Computed values

PET-OMat-S (machine-learned potential) gives Ba2Nb3O8 in C2/m a volume of 16 Å³/atom. r2SCAN+rVV10 gives KInThBr6 in P-31c a volume of 39 Å³/atom. PBEsol predicts that NaTaN2 (sodium tantalum nitride) in I-42d has a volume of 16 Å³/atom. r2SCAN+rVV10 gives SbO2 (antimony(III,V) oxide) in Pbcn a volume of 13 Å³/atom. In experiments on SbO2 (Pna21), the volume is 12.81 Å³/atom (diffraction). r2SCAN+rVV10 gives GaSnBr5 (gallium tin bromide) in Cc a volume of 34 Å³/atom. optPBE-vdW gives Ba3NP in P63/mmc a volume of 30 Å³/atom. r2SCAN+rVV10 predicts that Au2SbO3 in P21/c has a volume of 13 Å³/atom. PBEsol predicts that MgGa2Se2S2 in C2 has a volume of 23 Å³/atom. r²SCAN predicts that Na2BiCu4O8 (sodium bismuth copper oxide) in Ibam has a volume of 12 Å³/atom. MACE-MPA-0 (machine-learned potential) gives Ba2Ca3Bi2O2 in P-4m2 a volume of 30 Å³/atom. r²SCAN predicts that TiPt4Au4 intermetallic in Cm has a volume of 16 Å³/atom. PBEsol gives Ba4MgCd in P4/mmm a volume of 45 Å³/atom. HSEsol predicts that LaNi in Cmcm has a volume of 22 Å³/atom. r²SCAN predicts that Rb2P3N3 in Fmmm has a volume of 25 Å³/atom. HSE06 predicts that YC in Fm-3m has a volume of 16 Å³/atom. r²SCAN gives PdAu in Pmma a volume of 16 Å³/atom. r2SCAN+rVV10 predicts that Cs3YAc2S6 (cesium yttrium actinium sulfide) in C2/m has a volume of 33 Å³/atom. r²SCAN gives In5GaSb6 in C222 a volume of 34 Å³/atom. PBE0 gives β-gallia in C2/m a volume of 11 Å³/atom. In the lab, it shows a volume of 10.44 Å³/atom (273 K, diffraction). r²SCAN predicts that YMo2N3 in P-62m has a volume of 15 Å³/atom. PBEsol predicts that AuCu3 intermetallic in I4/mmm (+3% uniaxial strain along [001]) has a volume of 13 Å³/atom. Experimentally, unstrained AuCu3 (Pm-3m) has a volume of 13.08 Å³/atom (diffraction). HSE06+D3 gives C6H12N2PdS4 in P-1 (-3% biaxial strain in the (100) plane) a volume of 11 Å³/atom. r²SCAN predicts that Ta5C3 (tantalum carbide) in Pbca has a volume of 13 Å³/atom. r²SCAN gives B1 lanthanum monobismuthide a volume of 37 Å³/atom.